Calculated properties

Crystal, Space group, System, measured, Functional, Remark, Result
NaTl2AgI4, P2/m, -, -, r²SCAN+rVV10, -, hole eff. mass (5° from ab-plane normal) 0.41 m_e; hole effective mass at 5 degrees from the crystallographic a direction 1.7 m_e; b-axis hole effective mass 1.8 m_e
Al2 O7 Pb1 Sb2, "R32, no. 155", -, -, r2SCAN meta-GGA, -, computed band gap 3.2 eV
MgSeO4 (magnesium selenate), "Cmcm, no. 63", -, -, r²SCAN with HSE06 band edges, only lower bounds, Fermi-level limit for hole doping measured upward from the top of the valence band 1.25 eV; EC − EF at the n-type dopability limit 1.21 eV
Co1 Mo1 O6 Ra2, "Fm-3m, no. 225", -, -, r²SCAN+U, -, largest sphere-integrated spin magnetisation 2.66 μ_B
Ge1 Sb1 Se2 Y4, "P2/m, no. 10", -, -, r²SCAN+rVV10, -, density of states at the Fermi level with spin-orbit coupling 0.23 per eV per atom
Ag(111) on ZrO2(101) (tetragonal zirconia structure), -, -, Ag on ZrO2: work of adhesion = 0.43 J/m² (liquid metal), r²SCAN+rVV10, this method failed a lab check: a work of adhesion's change between two substrates, "reversible work per unit area to separate the interface into two free surfaces 0.67 J/m²; effective work of adhesion min(W_sep, 2γ_metal) 0.67 J/m²; wetting angle θ 117 °"
Ca2MnGaS5, Cmc21, -, -, r2SCAN meta-GGA, -, "B/G 1.92; longitudinal wave speed cL 5.18 km s⁻¹; shear wave velocity 2.87 km s⁻¹; average sound velocity 3.20 km s⁻¹; Debye temperature θD 346 K; κph,min 0.80 W m⁻¹ K⁻¹"
Ga1 In1 N2, "Pmc21, no. 26", Mg_In, -, HSE06 hybrid DFT, -, (-1/0) level relative to the valence band maximum 0.05 eV; (-1/0) level's depth below the conduction band minimum 1.54 eV
Cu2 O3 Sr1, "Cmmm, no. 65", "K_Sr, 1/9 substitution", -, HSE06 hybrid DFT, -, density of electronic states g(E) within roughly 0.4 eV on either side of the Fermi level 0.222 states/eV per atom
Dy1 O2 Rb1, "R-3m, no. 166", Va_O, -, DD-RSH-CAM, further charges may be stable; 4f levels left out, (+1/+2) level relative to the valence band maximum 3.81 eV; (+1/+2) level's depth below the conduction band minimum 2.89 eV; (0/+1) level relative to the valence band maximum 5.28 eV; (0/+1) level's depth below the conduction band minimum 1.41 eV
Ba1 Br2 Eu1 I2, "P2/c, no. 13", -, -, r²SCAN+rVV10, -, electron effective mass at 15° from [101] 0.70 m_e; electron effective mass at 13° from [10−1] 1.1 m_e; electron effective mass me* along the b direction 1.6 m_e
RbBiSeS, R3m, -, -, r²SCAN shifted to the HSE06 gap with spin–orbit coupling, -, "computed onset energy in excess of the band gap Eg 0.40 eV; direct absorption edge (α = 10 μm⁻¹) 2.03 eV; linear absorption coefficient (direct transitions, 589 nm) 15 per μm; maximum theoretical PV efficiency for a 0.5-micrometer-thick absorber (direct absorption only) 20.1 %"
V4O7 (tetravanadium heptoxide), "P-1, no. 2", -, -, r²SCAN+U, -, density-of-states mass of conduction electrons 2.5 m_e; effective density of states at the conduction band edge at 300 K 1e+20 per cm³; separation between the lowest conduction band and the next one of the same spin 0.13 eV; energy offset to the CBM of the other spin channel 1.06 eV; hole effective mass mh* 3.5 m_e; valence band DOS mass 2.0 m_e
Heusler MnPd2In, -, (001) plane strained biaxially by +2%, "unstrained MnPd2In (Fm-3m): ordered moment = 4.3 μB (powder, for Mn, neutron diffraction)", LDA (VWN), -, density of electronic states g(E) within roughly 0.2 eV on either side of the Fermi level 0.532 states/eV per atom; mean magnitude of the group velocity on the Fermi surface 6.101 10⁵ m/s; spin polarization around the Fermi energy -27.98 %; maximum local spin moment 3.831 μ_B
Ba2 S6 Th1 Ti1, "C2/m, no. 12", -, -, r²SCAN+rVV10, -, electron effective mass me* along the b direction 0.56 m_e; electron effective mass along c 0.73 m_e; electron effective mass m* parallel to the reciprocal axis a* 2.3 m_e
Ag1 N1 Sc3, "Imma, no. 74", -, -, r2SCAN meta-GGA, -, Sc 3d PDOS at EF (states/eV/Sc atom) 1.14; Ag 4d PDOS at EF (states/eV/Ag atom) 0.063; N 2p PDOS at EF (states/eV/N atom) 0.038
TiS2 contact to 1L BiOBr, -, -, -, r²SCAN+rVV10 with HSE06 band edges, "this method failed a lab check: a barrier's change between two contacts, against spectra", hole injection barrier 2.06 eV
Cu6 Sn1 Zn6, "Immm, no. 71", -, -, r2SCAN meta-GGA, -, electron occupation of the 3d subshell per copper atom 9.8; barycentre of the filled part of the Cu 3d band referenced to the Fermi energy -3.41 eV; electron occupation of the 3d subshell per zinc atom 10; barycentre of the filled part of the Zn 3d band referenced to the Fermi energy -7.79 eV; electron occupation of the 5s subshell per tin atom 1.8; barycentre of the filled part of the Sn 5s band referenced to the Fermi energy -7.12 eV
LaFeAl3, Pm-3m, -, -, PBEsol+DMFT, -, maximum PM-phase persistent d-shell moment 0.172 μ_B; max. instantaneous d moment 1.603 μ_B; QP mass enhancement 1.208
Ba7Sn3N2, Cmmm, -, -, r2SCAN meta-GGA, -, spectral reflectance R(λ) at 450 nm 43 %; spectral reflectance R(λ) at 550 nm 41 %; spectral reflectance R(λ) at 633 nm 40 %; spectral reflectance R(λ) at 650 nm 41 %
Fe2(SeO3)3·H2O, "P21/c, no. 14", -, -, HSE06 hybrid DFT, -, computed Eg (direct) 3.60 eV
Co4 Sc1 Si2, "P42/mnm, no. 136", -, -, r2SCAN meta-GGA, -, max. atomic moment 1.52 μ_B; μ0M 0.74 T; modulus of the electron spin polarization P(EF) 28 %; energy of the lowest non-ferromagnetic order relative to the ferromagnetic state 5 meV per magnetic atom
K1 O4 Sb2 Tl1, "C2, no. 5", -, -, r2SCAN meta-GGA, -, Sb–O nearest-neighbor distance 1.98 angstrom; Tl–O nearest-neighbor distance 2.63 angstrom; K–O nearest-neighbor distance 2.65 angstrom
Zr3PdPt2Ga2Al, Amm2, -, -, r2SCAN meta-GGA, -, enthalpy of formation -1.0 eV/atom
P2 Sn2 Te5, "P-3m1, no. 164", constrained to the Ge2P2Te5 lattice, -, rVV10, -, lowest optical phonon frequency at Γ (imaginary shown as negative) -70.12 cm-1
Ca3PdPt6B2, R-3m, -, -, r2SCAN meta-GGA, -, avg. Im ε_inter for λ from 800 to 2500 nm 43
NiAl/β-Ga2O3 (010) stack, -, -, -, r2SCAN meta-GGA, -, interfacial energy γ 0.21 J/m²
F2 O9 Sr2 Ti4, "C2/m, no. 12", -, -, r2SCAN meta-GGA, -, highest LO frequency of the IR-active modes 948 cm-1
Sc5SeS4, R-3m, -, -, r2SCAN meta-GGA, -, average Bader charge of Sc 1.62 e; average Bader charge of Se -1.47 e; average Bader charge of S -1.65 e
double perovskite Ba2TmRuO6, -, -, -, r2SCAN meta-GGA, without LO-TO splitting, highest optical phonon frequency at Γ 774 cm-1
Ni4 Sb1 Sc1, "F-43m, no. 216", -, -, r2SCAN meta-GGA, -, asymmetry parameter of the electric field gradient at Sb 0.00; magnitude of e²qQ/h at the Sb site 10.1 MHz; Sb NQR frequency ν_NQR (highest line) 3.04 MHz
ReO3-type scandium(III) fluoride, -, Li_i, -, r²SCAN with HSE06 band edges, further charges may be stable, zero-phonon line (ZPL) for hole capture at q = 0 6.80 eV; lattice relaxation energy for hole capture by the 0 charge state 1.54 eV; average phonon energy ⟨ħω⟩ for hole trapping at a defect of charge 0 70 meV; classical NMP hole-capture barrier (initial charge state 0) 4.50 eV; emission peak energy for radiative hole capture in charge state 0 5.26 eV; full width at half maximum of the emission band at 300 K for hole capture at charge 0 0.83 eV